Calculated properties

Fe3PtPd2 (space group P4/mmm) by DFT (PBE) => density of states within about 0.2 eV of the Fermi level 0.667 states/eV per atom, spin polarisation near the Fermi level -54.89 %, largest spin moment on one atom 2.969 μB
RaPdH<sub>2</sub> (space group P4/mmm) by r²SCAN+rVV10 => volume 16 Å³ per atom
LaAuGa (space group I41md) by r2SCAN meta-GGA => net moment 0.0 μB per atom
B2O3 (space group Pna21) by DFT (PBE) => net moment 0.0 μB per atom
rock-salt lithium iodide, -0.75% biaxial strain in the (001) plane by PBE+D3 => hole mass (harmonic mean over directions) 0.683 m_e, energy relative to the unstrained cell 0.456 meV/atom, mean in-plane stress, positive in tension -0.375 GPa
CaAl2Si2-type BaMg2As2 (space group P-3m1) by DFT (PBE) => volume 27 Å³ per atom
Rb<sub>3</sub>Al<sub>2</sub>(PO<sub>4</sub>)<sub>3</sub> (space group Cmc2<sub>1</sub>) by r2SCAN meta-GGA => density 3.03 g/cm³, energy above competing phases 6 meV/atom, cohesive energy 5.40 eV/atom
Fe<sub>2</sub>IrTcO<sub>8</sub> (space group C2) by r2SCAN meta-GGA => energy of formation -1.4 eV per atom
Pb2Cu2F15 (space group P321) by r2SCAN meta-GGA => density 5.42 g/cm³, cohesive energy 3.08 eV/atom, states at Fermi level 0.45 per eV per atom
Ta2FePtSn2 (space group P-4m2) by r2SCAN meta-GGA => energy of formation -0.3 eV per atom
YSCl (space group Pmmn) by HSE06 hybrid DFT => calculated band gap 3.9 eV
CsRbCl<sub>2</sub> (space group Fm-3m) by HSE06 hybrid DFT => calculated least direct gap 6.59 eV
TiNb<sub>3</sub>CuGe (space group C2) by r2SCAN meta-GGA => energy of formation -0.3 eV per atom
Li<sub>4</sub>TiO<sub>4</sub> (lithium orthotitanate) (space group Cmcm) by HSE06 hybrid DFT => calculated band gap 6.6 eV
rock-salt lithium fluoride, at 15 GPa by PET-OMAD-S (machine-learned potential) (remark: without LO-TO splitting) => top optical phonon 378 cm⁻¹ [measured: LiF (Fm-3m) at ambient pressure: highest zone-centre phonon 305.2 cm⁻¹]
hexagonal close-packed elemental magnesium, +4.5% biaxial strain in the (10-10) plane by EAM (force field) (remark: without LO-TO splitting) => top optical phonon 209 cm⁻¹ [measured: unstrained Mg (hcp, P63/mmc): highest zone-centre phonon 7.23 THz (290 K, Γ3+ mode, from force-constant fit to measured phonon data)]
TaMoN (space group P4/nmm) by optB86b-vdW => calculated band gap 0.0 eV
YRuAsO (space group P4/nmm), wavelength: 633, thickness: 10 by r²SCAN, for the best-conducting or the mean polarisation => energy of the lowest plasmon for the best-conducting or the mean polarisation 16.67 eV
CaGeP2Se6 (space group P21) by r2SCAN meta-GGA => density 4.18 g/cm³, energy above competing phases 46 meV/atom, cohesive energy 3.39 eV/atom
TlOCl (space group Pmmn) by a calculation of effective masses (r²SCAN on HSE06+D3's structure, without spin-orbit coupling) => hole mass in the lightest direction 0.96 mₑ, hole mass in the heaviest direction 18.71 mₑ, holes' distance to the next band at their edge 0.00 eV, electrons' least distance to the next band, among the states near their edge 2.42 eV, holes' least distance to the next band, among the states near their edge 0.00 eV
MgFeF6 (space group P42nm), element: Li by r²SCAN+U => mean binding energy of Li in the voids 6.82 eV per atom, mean voltage on filling with Li 6.82 V, swelling on filling with Li -0.5 %, Li atoms taken up per formula unit 1, energy above rivals once filled with Li -11 meV per atom
Pt<sub>2</sub>CuIn (space group P4/mmm) by r2SCAN meta-GGA => density of states within about 0.2 eV of the Fermi level 0.259 states/eV per atom, mean Fermi velocity 6.655 10⁵ m/s
CsCdSb (space group P-6m2) by DD-r²SCANH with spin-orbit coupling => excess of the least direct gap over the band gap by DD-r2SCANH 0.12 eV
Na3CrO4 (space group I-42m), double counting: following, kelvin: 1200 by PBEsol+DMFT at 1200 K, paramagnetic => paramagnet's gap by DMFT 0.0 eV, mass enhancement by DMFT 1.7, electronic heat capacity coefficient γ by DMFT, per formula unit 57.4 mJ/(mol K²), paramagnet's largest lasting local moment along one axis by DMFT 1.0 μB, largest instantaneous local moment along one axis by DMFT 1.78 μB